DFT results

Calculations on kappa-Co3AlC (Pm-3m) with r²SCAN yield a K_0 of 223 GPa.

With r²SCAN, we obtain for cubic TiMnNiAl (F-43m) a K_0 of 188 GPa.

Calculations on tetragonal MgAg6Au (P4/mmm) with r²SCAN yield a K_0 of 101 GPa.

With GGA-PBEsol, we obtain for tetragonal RbLiSe (P4/nmm) a K_0 of 24 GPa.

With r²SCAN, we obtain for Cs2YbFe(CN)6 (Fm-3m) a K_0 of 48 GPa.

With r²SCAN, we obtain for cubic perovskite barium ruthenium trioxide a K_0 of 176 GPa.

With r²SCAN, we obtain for Zr4Cu3P8 (P-4m2) a K_0 of 137 GPa.

With r²SCAN, we obtain for orthorhombic Hf4C3O (Cmmm) a K_0 of 242 GPa.

With GGA-PBEsol, we obtain for tetragonal Ti6C2O (P42/mnm) a K_0 of 198 GPa.

Calculations on tetragonal Ba2Zn3AlSn4 (P-4m2) with r²SCAN yield a K_0 of 50 GPa.

Experiment gives CaTiO3 (Pnma) a bulk modulus of 170.9 GPa (orthorhombic perovskite, single crystal, single-crystal XRD equation of state). Calculations on orthorhombic CaTiO3 (Pnma) with r²SCAN yield a K_0 of 191 GPa.

With HSE, we obtain for rhombohedral Pd3Si2 (R-3m) a K_0 of 154 GPa.